Hf2TiSnS8 (C2/m), sheet, 1 layer by MVS => surface ionization potential 7.00 eV
alpha-SeO2(201) by r2SCAN+rVV10 => surface ionization potential 7.81 eV
MgZrWO6 (P42nm) by r2SCAN meta-GGA => volume per atom 11.6 A^3/atom
CdLaAg2 (R-3m) by DFT (PBEsol) => ΔEf -0.26 eV per atom
amorphous 75Ta2O5-25Al2O3 (mol%) by r2SCAN meta-GGA (remark: a learned potential made the glass) => low-frequency dielectric constant 15.7
BaY4Ag5 intermetallic (P4/mmm, No. 123) by r2SCAN meta-GGA (remark: metallic, and in good metals electrons carry most of the heat) => Pugh's ratio B/G 2.49, longitudinal speed of sound 3.66 km/s, transverse sound velocity 1.87 km/s, average sound velocity 2.10 km/s, TD 212 K, minimum lattice thermal conductivity 0.48 W/(m·K)
lithium nickel aluminum oxide Li5Ni4AlO10 (P1, No. 1) by HSE06 hybrid DFT => size of the largest magnetic moment inside any nickel atomic sphere 0.90 μ_B, size of the largest magnetic moment inside any oxygen atomic sphere 0.12 μ_B
hafnium tantalum silicide HfTa3Si2 (Fmm2, No. 42) by r2SCAN, for the best-conducting or the mean polarisation (remark: above a zero of ε1 at 1.45 eV that is too damped to count) => lowest plasmon energy (best-conducting or mean polarization) 20.95 eV
ordered Ba3PBr1.5Cl0.5 (C2/m, No. 12) by r2SCAN+rVV10 => mean atoms-in-molecules (AIM) basin volume for Ba 30.2 Å^3, mean atoms-in-molecules (AIM) basin volume for P 42.3 Å^3, mean atoms-in-molecules (AIM) basin volume for Br 40.8 Å^3, mean atoms-in-molecules (AIM) basin volume for Cl 33.0 Å^3
Ga2BiOF7 (Imm2, No. 44), holes in the valence band by r2SCAN with spin–orbit coupling => thermoelectric power (TEP) at 300 K with doping of 1e+18 per cubic centimetre 753 μV/K, thermoelectric power (TEP) at 300 K with doping of 1e+19 per cubic centimetre 555 μV/K, thermoelectric power (TEP) at 300 K with doping of 1e+20 per cubic centimetre 357 μV/K, thermoelectric power (TEP) at 300 K with doping of 1e+21 per cubic centimetre 158 μV/K
amorphous SiO2/HfO2 with a mixed-oxide dipole layer (50% Ge, 50% Tb) by r2SCAN meta-GGA (remark: a learned potential made the glass) => Vth shift -0.216 V, added thickness 2.66 Å, formation energy per cation from the crystalline oxide 0.034 eV
niobium sulfide Nb2S9 (P-1, No. 2) by r2SCAN+rVV10 => Nb RMS displacement per axis at 298 K 0.106 Å, S RMS displacement per axis at 298 K 0.132 Å
PbNiS2O8 (C2/m, No. 12) by r2SCAN+U shifted to the HSE06 gap => direct optical absorption onset E_onset at 1 μm⁻¹ 5.72 eV, calculated offset of the absorption onset above the band gap 0.16 eV, direct optical absorption onset E_onset at 10 μm⁻¹ 6.33 eV, direct optical absorption coefficient α at λ = 589 nm 0.00 per μm, theoretical maximum power conversion efficiency of a 0.5 μm thick solar cell from direct absorption 0.0 %
orthorhombic PtSi (Pnma, No. 62), (100) biaxial strain, ε = +3% by SevenNet-l3i5 (machine-learned potential) => volume per atom 15.9 A^3/atom; vs measured: unstrained PtSi (Pnma): volume = 14.79 Å³/atom (diffraction)
inverse Heusler RuFe2Ge by r2SCAN meta-GGA => real part of the dielectric function at 633 nm -4.6, dielectric loss factor ε″ at 633 nm wavelength 39
strontium praseodymium cobalt oxide SrPrCoO4 (I4mm, No. 107) by r2SCAN meta-GGA => absolute ratio of negative- to positive-Grüneisen mode contributions to thermal expansion at 300 K, calculated with r²SCAN 0.00 %, r2SCAN full-QHA average linear CTE at 300 K 9.9 ppm/°C
rhodium iridium selenide Rh2IrSe6 (C2/m, No. 12) by r2SCAN meta-GGA => interband ε2 at 3 eV 20, interband ε2 at 5 eV 7.0
nickel silicide NiSi2 (Fm-3m, No. 225), [110], [001] shear strain component = +4.5% by HISS (remark: without LO-TO splitting) => highest Γ-point phonon frequency 365 cm^-1
SrB2H8 (Pbcn, No. 60), electron carriers by r2SCAN with spin–orbit coupling => maximum S²σ/τ at 300 K 10 ×10¹⁰ W/(m K² s), maximum S²σ/τ at 600 K 24 ×10¹⁰ W/(m K² s), maximum S²σ/τ at 900 K 31 ×10¹⁰ W/(m K² s)
zinc-blende BeS, (110) biaxial strain, ε = +2% by r2SCAN meta-GGA => volume per atom 14.9 A^3/atom
ferroelectric orthorhombic HfO2, substitutional Ta impurity at the Hf site paired with a substitutional Sc impurity at the Hf site by r2SCAN meta-GGA (remark: some electrons of Sc_Hf–Ta_Hf(-6) may be the host's own; Sc_Hf–Ta_Hf(-6) may not be converged) => metastable (7-/6-) CTL above the VBM 5.21 eV
ZnCr2O4 (Fd-3m) by r2SCAN+U => bulk modulus B0 199 GPa; vs measured: bulk modulus = 183.1 GPa (spinel)
barium manganese ruthenium oxide BaMnRuO6 (P312, No. 149) by r2SCAN+U => magnitude of e²qQ/h at the Mn site 25.4 MHz, highest Mn NQR frequency 7.47 MHz, electric field gradient Vzz at Ru -9.79 ×10²¹ V/m², η of the EFG at Ru 0.23, magnitude of e²qQ/h at the Ru site 109 MHz, highest Ru NQR frequency 32.3 MHz
V3Zn intermetallic (Pm-3n, No. 223) by HSE06 hybrid DFT => lowest zone-center optical phonon frequency (negative if imaginary) -107.1 cm^-1